Simulation summary

Compound	Symmetry	System	Method	Remark	Result	experiment
Sn2GeSi	R3m	-	GGA-PBEsol	-	lowest optical phonon at the zone centre (negative if imaginary) 45.43 cm⁻¹	-
NiPS	P213, No. 198	-	GGA-PBE	-	volume 14.3 Å³ per atom	volume = 14.16 Å³/atom (diffraction)
LiSbS2	Cc	-	HSE	-	theoretical band gap 1.14 eV	-
T2-MgAl2C2	P-3m1	-1.6% biaxial strain in the (11-20) plane	GGA-PBEsol	-	lattice constant a 3.340 Å; lattice constant c 5.680 Å; density 3.060 g/cm³; mean distance to the nearest neighbour 2.078 Å; shortest distance from C to its first shell of neighbours 1.989 Å; longest distance from C to its first shell of neighbours 2.176 Å	unstrained MgAl2C2 (P-3m1): a = 3.377, c = 5.817 Å (298 K, diffraction)
ordered InCl0.5I0.5	Amm2, No. 38	+1.5% [010] uniaxial strain	r2SCAN+rVV10	doubtful: the result may have an error that comes from the set-up or the analysis	mean electron effective mass 0.27 electron masses	-
AgAl4	I4/mmm, No. 139	-	GGA-PBEsol	-	density 4.426 g/cm³; mean distance to the nearest neighbour 2.815 Å; lattice constant a 2.884 Å; lattice constant c 19.48 Å; mean distance from the Ag site to its 12 nearest neighbours 2.835 Å	-
Rb2LiVO4	Cmc21, No. 36	-	HSE	-	theoretical least direct gap 5.69 eV	-
Ge2Te	P-3m1, No. 164	-	r2SCAN+rVV10	-	density 5.74 g/cm³; energy above competing phases 90 meV/atom; cohesive energy 3.50 eV/atom; states at Fermi level 0.10 per eV per atom	-
RbCoO2	Pna21	-	r2SCAN+U	-	volume 16.5 Å³ per atom	-
NaBa2VO4(O2)	I4/mcm	-	r²SCAN	-	density 4.57 g/cm³; energy above competing phases 109 meV/atom; cohesive energy 5.19 eV/atom	-
MgZnO2	P-4m2	+1.2% biaxial strain in the (100) plane	LDA	-	energy relative to the unstrained cell 2.453 meV/atom; mean in-plane stress, positive in tension 2.786 GPa	-
zinc-blende aluminum phosphide	F-43m, No. 216	-	HSE	-	theoretical smallest direct gap 4.172 eV	smallest direct gap = 3.62 eV (zincblende, 300 K, excitonic gap, photoluminescence)
Cr3CAs	Cmcm, No. 63	spin-paired calculation	r²SCAN	-	theoretical band gap 0.00 eV	-
IrAl2	P4/mmm, No. 123	-	PET-OMAD-S (machine-learned potential)	-	volume 16.9 Å³ per atom	-
PaTc2Si2	I4/mmm, No. 139	-	r²SCAN	-	density 9.49 g/cm³; energy above competing phases 94 meV/atom; cohesive energy 6.26 eV/atom; states at Fermi level 1.16 per eV per atom	-
Si4Se3	R-3, No. 148	-	G0W0 with spin-orbit coupling	-	theoretical band gap 2.08 eV	-
V3MoP4	P-6m2, No. 187	-	GGA-PBEsol	-	resistivity at 300 K of a square wire 8 nm wide 34.1 μΩ cm	-
ZrNbO4F	P2221, No. 17	-	r²SCAN	-	formation energy -3.34 eV per atom	-
K2MgPdF6	Pmma, No. 51	-	r²SCAN	-	largest atomic moment 1.24 μB; magnetisation 0.00 T; lead of parallel spins over the best other order -440 meV per magnetic atom	-
ThSnTe	P4/nmm, No. 129	-	r²SCAN	-	bulk modulus 75 GPa	-
antifluorite lithium sulfide	Fm-3m, No. 225	strained +4.5% in shear between [110] and [001]	GGA-PBE	-	lowest optical phonon at the zone centre (negative if imaginary) 295.8 cm⁻¹	-
Cs2KSbCl6	Fm-3m, No. 225	-	r2SCAN+rVV10	-	theoretical band gap 3.65 eV	-
WMoIrAg	Pmm2, No. 25	-	GGA-PBEsol	-	theoretical band gap 0.00 eV	-
BiThTe2	C2/m, No. 12	-	r2SCAN+rVV10	-	density 8.05 g/cm³; cohesive energy 4.39 eV/atom; states at Fermi level 0.261 per eV per atom	-
Cs2NaAlAs2	Ibam, No. 72	-	r2SCAN+rVV10	-	net magnetic moment 0.00 μB per atom	-
rubidium hexafluorophosphate (RbPF6)	Cmc21, No. 36	-	HSE	-	theoretical least direct gap 9.88 eV	-
CaMg3Hg4	Im-3m, No. 229	-	GGA-PBEsol	-	resistivity at 300 K 12.8 μΩ cm	-
PdPtS2(110)	Pmm2, No. 25	15.1-Å-thick slab	GGA-PBEsol	-	surface energy 0.81 J/m²	-
Sr2CuReO6	P21/c, No. 14	-	r²SCAN	-	net magnetic moment 0.00 μB per atom	-
SrCaNCl	P21/m, No. 11	-	HSE	-	theoretical band gap 3.15 eV	-
ThSe3	P21/m	-	r2SCAN+rVV10	-	static dielectric constant 10.1	-
ordered Cd0.5Hg0.5S0.5Se0.5(11-20)	P3m1, No. 156	4.3-Å-thick slab	vdW-DF-cx	doubtful: it includes the strain energy of another functional's geometry	surface energy 0.35 J/m²	-